{"formula": "ThI3Cl", "sg": "P4_1, tetragonal", "xc": "HSE06", "theoretical band gap [eV]": 2.9}
{"formula": "Th(TeO3)2", "sg": "P21/c", "xc": "HSE06", "theoretical band gap [eV]": 5.0}
{"formula": "zincblende AlAs", "sg": "F-43m, cubic", "xc": "HSE06@PBE", "theoretical band gap [eV]": 2.1, "experiment": "band gap = 2.16 eV (approximate)"}
{"formula": "Au", "sg": "Fm-3m", "xc": "LDA (VWN)+SOC", "theoretical band gap [eV]": 0.0, "experiment": "band gap = 0 eV (a metal, no gap)"}
{"formula": "SbAs2S3I3", "sg": "P2_1, monoclinic", "xc": "HSE06", "theoretical band gap [eV]": 2.5}
{"formula": "rock-salt MgS", "sg": "Fm-3m", "case": "+3% uniaxial strain along [001]", "xc": "HSE06@PBE", "theoretical band gap [eV]": 3.7}
{"formula": "zincblende ZnS", "sg": "F-43m, cubic", "case": "uniaxial strain ∥ [001]: -1.5%", "xc": "GW (G0W0 from PBE)", "theoretical band gap [eV]": 3.3, "experiment": "unstrained ZnS (zincblende, F-43m): band gap = 3.8 eV (direct)"}
{"formula": "gray As", "case": "uniaxially strained by +2.4% along [1-100], zero transverse strain", "xc": "PBE+D4", "theoretical band gap [eV]": 0.0, "experiment": "unstrained As (Cmce): band gap = 0.29 eV (quoted from a scanning tunnelling study)"}
{"formula": "NaTlTe2", "sg": "I4/mcm, tetragonal", "xc": "r2SCAN+rVV10", "theoretical band gap [eV]": 0.0}
{"formula": "marcasite-type RuAs2", "sg": "Pnnm", "case": "-0.75% biaxial strain in the (100) plane", "xc": "HSE06@PBE", "remark": "doubtful: the step to a band edge, which was taken from another method's bands, may not hold here", "theoretical band gap [eV]": 1.0, "experiment": "unstrained RuAs2 (Pnnm): optical gap = 0.8 eV (300 K, direct, approximate)"}
{"formula": "PdGe2Se4", "sg": "P2/m, monoclinic", "case": "start: r²SCAN", "xc": "GW (G0W0 from r2SCAN)", "theoretical band gap [eV]": 1.4}
{"formula": "Na2CdSnS4", "sg": "I-42m, tetragonal", "xc": "r2SCAN+rVV10", "theoretical band gap [eV]": 2.5}
{"formula": "TcPoS", "sg": "F-43m, cubic", "xc": "r²SCAN", "theoretical band gap [eV]": 0.0}
{"formula": "Ba2OS", "sg": "R-3m, rhombohedral", "xc": "HSE06", "theoretical band gap [eV]": 3.0}
{"formula": "NaHF2", "sg": "R-3m", "xc": "GW (G0W0 from r2SCAN)", "theoretical band gap [eV]": 12.7}
{"formula": "antifluorite Li2Te", "case": "uniaxial strain ∥ [111]: -1.2%", "xc": "GW (G0W0 from PBE)", "theoretical band gap [eV]": 3.7}
{"formula": "Mg3Fe3Ti2O12", "sg": "P1, triclinic", "xc": "r²SCAN", "theoretical band gap [eV]": 0.8}
{"formula": "Al3Pb", "sg": "Pm-3m, cubic", "xc": "rSCAN", "theoretical band gap [eV]": 0.0}
{"formula": "AlSi4C4N", "sg": "R3m, rhombohedral", "xc": "DD-r2SCANH", "theoretical band gap [eV]": 2.5}
{"formula": "ThPCl", "sg": "P4/nmm, tetragonal", "xc": "r²SCAN", "theoretical band gap [eV]": 1.2}
{"formula": "LiScS2", "sg": "R-3m, rhombohedral", "xc": "PBE0", "theoretical band gap [eV]": 3.2}
{"formula": "Li3Mn2SnP", "sg": "P4mm, tetragonal", "xc": "r²SCAN", "theoretical band gap [eV]": 0.2}
{"formula": "cubic Laves phase HfZn2", "case": "(001) biaxial strain, ε = -0.8%", "xc": "GGA-PBEsol", "theoretical band gap [eV]": 0.0, "experiment": "unstrained HfZn2 (cubic Laves, MgCu2 type, Fd-3m): band gap = 0 eV (a metal, no gap)"}
{"formula": "Rb2Zn(SeO3)2", "sg": "R-3m, rhombohedral", "xc": "HSE06", "theoretical band gap [eV]": 6.0}
{"formula": "Sc2CF2", "sg": "R-3m, rhombohedral", "case": "start: r²SCAN", "xc": "GW (G0W0 from r2SCAN)", "theoretical band gap [eV]": 2.1}
{"formula": "Rb2TiSe3", "sg": "Cmcm", "xc": "HSEsol", "theoretical band gap [eV]": 1.7}
{"formula": "PbLaO2Cl", "sg": "P2_1/m, monoclinic", "xc": "HSE06", "theoretical band gap [eV]": 4.2}
{"formula": "Ca2InGe2", "sg": "P4/mbm, tetragonal", "xc": "r²SCAN", "theoretical band gap [eV]": 0.0}
{"formula": "Hf3N", "sg": "P63/mmc", "xc": "r²SCAN", "theoretical band gap [eV]": 0.0}
{"formula": "TlOCl", "sg": "Pmmn, orthorhombic", "xc": "DD-r2SCANH with spin-orbit coupling", "theoretical band gap [eV]": 2.6}
{"formula": "Li2Mn3V2F12", "sg": "P312, trigonal", "xc": "GGA-PBE", "theoretical band gap [eV]": 0.4}
{"formula": "ThGa2", "sg": "P6/mmm, hexagonal", "case": "(0001) biaxial strain, ε = -1.5%", "xc": "LDA", "theoretical band gap [eV]": 0.0, "experiment": "unstrained ThGa2 (Cc type, tetragonal, I41/amd): band gap = 0 eV (a metal, no gap)"}